{"compound": "Fe2RhPt", "space_group": "P4/mmm", "method": "r²SCAN", "electronic density of states N(EF) with SO coupling [per eV per atom]": 0.51, "E_coh with spin-orbit coupling [eV atom⁻¹]": 5.17}
{"compound": "SrSi(BO3)2", "space_group": "R-3", "method": "r²SCAN", "avg. Bader charge (Sr) [e]": 1.69, "avg. Bader charge (Si) [e]": 3.36, "avg. Bader charge (B) [e]": 2.42, "avg. Bader charge (O) [e]": -1.65}
{"compound": "CsCl2", "space_group": "I4/mmm", "method": "r²SCAN+rVV10", "principal EFG component Vzz at the Cs site [×10²¹ V/m²]": 3.71, "asymmetry parameter of the electric field gradient at Cs": 0.00, "magnitude of e²qQ/h at the Cs site [MHz]": 0.308, "highest Cs NQR frequency [MHz]": 0.066}
{"compound": "Nb2Co2Ga", "space_group": "P4/mbm", "method": "GGA-PBEsol", "V/N [Å³ per atom]": 13.9}
{"compound": "ScAu2Zn2Ga", "space_group": "P-3m1", "method": "r²SCAN", "width of the hyperbolic region [eV]": 0.00, "avg. Im ε_inter for λ from 800 to 2500 nm": 65}
{"compound": "delafossite AgRhO2", "space_group": "R-3m", "system": "electrons", "method": "r²SCAN+SOC", "remark": "The undoped crystal's own electrons and holes change the coefficient by 10 μV/K or more up to 10¹⁹ per cm³ at 900 K, and the second set's often at heavier doping and lower temperature too. Those values hang on the gap, and on giving electrons and holes the same relaxation time. r2SCAN usually makes a gap too narrow. HSE06 gives these bands a gap of 2.12 eV", "Seebeck coefficient at 900 K and a carrier concentration of 1e+18 cm⁻³ [uV/K]": -393, "Seebeck coefficient at 900 K and a carrier concentration of 1e+19 cm⁻³ [uV/K]": -469, "Seebeck coefficient at 900 K and a carrier concentration of 1e+20 cm⁻³ [uV/K]": -312, "Seebeck coefficient at 900 K and a carrier concentration of 1e+21 cm⁻³ [uV/K]": -137}
{"compound": "Rb2CoO3", "space_group": "Cmce", "system": "temperature: 300 K", "method": "r²SCAN+U", "κ_lat (a axis) [W/m·K]": 2.2, "b-axis lattice thermal conductivity [W/m·K]": 1.2, "κL,c [W/m·K]": 1.4}
{"compound": "amorphous In59Zn27Ga14 oxide", "method": "r²SCAN+rVV10", "remark": "a learned potential made the glass", "mass density (ρ) [g/cm3]": 6.42}
{"compound": "Fe5Co3", "space_group": "C2", "method": "r²SCAN", "N(EF) [per eV per atom]": 0.34}
{"compound": "TiRh2Cu", "space_group": "P4/mmm", "system": "(221) surface", "method": "r²SCAN", "work function [eV]": 4.39}
{"compound": "LaYZnAl", "space_group": "F-43m", "method": "r²SCAN", "mean atoms-in-molecules (AIM) basin volume for La [Å^3]": 24.9, "mean atoms-in-molecules (AIM) basin volume for Y [Å^3]": 18.6, "mean atoms-in-molecules (AIM) basin volume for Zn [Å^3]": 26.0, "mean atoms-in-molecules (AIM) basin volume for Al [Å^3]": 31.9}
{"compound": "Ti4Nb3Pd", "space_group": "Pmmm", "method": "r²SCAN", "remark": "The state that began with all its spins parallel has moments of quite other sizes, and lies 6.7 meV per spin above this order in r2SCAN, which is far less than in the model. So its spins don't follow the model, and none of these values can be relied on", "Neel temperature [K]": 189, "magnetic transition temperature (MFA) [K]": 260, "paramagnetic Curie–Weiss temperature [K]": 43, "spin-wave bandwidth [meV]": 161}
{"compound": "4H SiC (11-20)/monoclinic TaON (100)", "method": "r²SCAN+rVV10 with HSE06 band edges", "ΔEv (SiC relative to TaON) [eV]": 1.13, "ΔEc (SiC relative to TaON) [eV]": 1.20}
{"compound": "Ba6PtAgAu", "space_group": "P-31c", "method": "r²SCAN", "electronic density of states N(EF) with SO coupling [per eV per atom]": 0.51}
{"compound": "ScPuSe2", "space_group": "R-3m", "method": "r²SCAN", "colour parameter L*": 74, "a* value": -3, "CIE 1976 b* coordinate": 38, "C*ab": 38}
{"compound": "vanadium fluorophosphate", "space_group": "C2/c", "system": "temperature: 300 K", "method": "r²SCAN+U", "force from third-order IFCs as % of that from second-order IFCs at classical thermal displacements": 14, "100 × τ_4ph⁻¹/τ_total⁻¹ for heat-carrying modes": 10, "Wigner coherence term as a percentage of total κL": 5}
{"compound": "Rb2OsO2F4", "space_group": "I4/mmm", "method": "rev-vdW-DF2", "computed band gap [eV]": 1.21}
{"compound": "Ca2Pt3Sn", "space_group": "R-3m", "method": "r²SCAN", "shear modulus G [GPa]": 49.5, "Young's modulus [GPa]": 131, "transverse contraction ratio": 0.32, "calculated density [g/cm3]": 10.9, "modulus of hydrostatic compression [GPa]": 120, "universal elastic anisotropy (AU)": 0.61}
{"compound": "Sc3Ge7", "space_group": "Cmmm", "method": "r²SCAN", "single-crystal elastic constant C44 [GPa]": 34.3, "single-crystal elastic constant C55 [GPa]": 70.4, "single-crystal elastic constant C66 [GPa]": 42.3}
{"compound": "ordered In0.25Ga0.75Se", "space_group": "P6_3mc", "system": "V_Se center, 2b position, fractional coordinates 1/3, 2/3, 0.46", "method": "r²SCAN+rVV10 with HSE06 band edges", "remark": "further charges may be stable", "no-phonon line energy for hole trapping by the defect in charge state -1 [eV]": 1.32, "dFC (hole capture, initial charge state -1) [eV]": 0.29, "mean phonon energy Eph for capture of a hole by the -1 charge state [meV]": 18, "lower bound on the HR factor for hole capture at charge -1": 15.9, "classical barrier for nonradiative hole capture in charge state -1 [eV]": 0.92, "free-to-bound emission peak (radiative hole capture, initial q = -1) [eV]": 1.03}
{"compound": "HfSTe", "space_group": "P63mc", "method": "rev-vdW-DF2", "computed band gap [eV]": 0.00}
{"compound": "TaSn2", "space_group": "Fddd", "method": "r²SCAN", "computed band gap [eV]": 0.00}
{"compound": "SnSi2Ge2", "space_group": "Cm", "method": "r²SCAN", "remark": "without LO-TO splitting", "highest-frequency Γ mode without LO–TO splitting [cm^-1]": 401}
{"compound": "LaHf2F11", "space_group": "Ibam", "method": "r²SCAN", "magnitude of e²qQ/h at the Hf site [MHz]": 1203, "highest Hf NQR frequency [MHz]": 250}
{"compound": "K2Sc2NpSe6", "space_group": "C2/m", "method": "r²SCAN+rVV10", "me* [m0]": 3.90}
{"compound": "ordered Hf0.125Ti0.875N", "space_group": "Fm-3m", "system": "dilute Ba impurity", "method": "r²SCAN", "remark": "it replaces Ti", "ΔH_soln (at solute saturation) [eV]": 6.58, "volume change [Å³ per solute atom]": 19.1}
{"compound": "Sc3TiNi8", "space_group": "R3m", "method": "r²SCAN", "shear modulus G [GPa]": 78.6, "Young's modulus [GPa]": 204, "transverse contraction ratio": 0.30, "calculated density [g/cm3]": 6.89, "modulus of hydrostatic compression [GPa]": 166, "universal elastic anisotropy (AU)": 0.23}
{"compound": "Bi8O8Te3S", "space_group": "P4/mmm", "system": "+3% shear strain between [110] and [001]", "method": "HSE06", "computed direct gap Eg,dir [eV]": 1.325}
{"compound": "ordered ZnTe0.5S0.5", "space_group": "P-4m2", "method": "r²SCAN+SOC", "undoped electrical conductivity over relaxation time at 600 K [×10¹⁸ per Ω m s]": 1.9e-05, "undoped electrical conductivity over relaxation time at 900 K [×10¹⁸ per Ω m s]": 0.0019}
{"compound": "roquesite (copper indium disulfide)", "system": "+3% biaxial strain in (001), no Poisson relaxation", "lab value": "unstrained CuInS2 (chalcopyrite, I-42d): band gap 1.6 eV (single crystal, optical absorption)", "method": "N12-SX", "computed band gap [eV]": 1.19}
{"compound": "ordered Mg0.5Zn0.5S", "space_group": "Pmn2_1", "system": "(100) surface, 11.7 Å thin film", "method": "HSE06", "VBM depth below vacuum [eV]": 6.94}
{"compound": "Nd3MnAlS7", "space_group": "P6_3", "system": "temperature: 300 K", "method": "r²SCAN", "κ_lat (a axis) [W/m·K]": 1.6, "b-axis lattice thermal conductivity [W/m·K]": 1.6, "κL,c [W/m·K]": 2.3}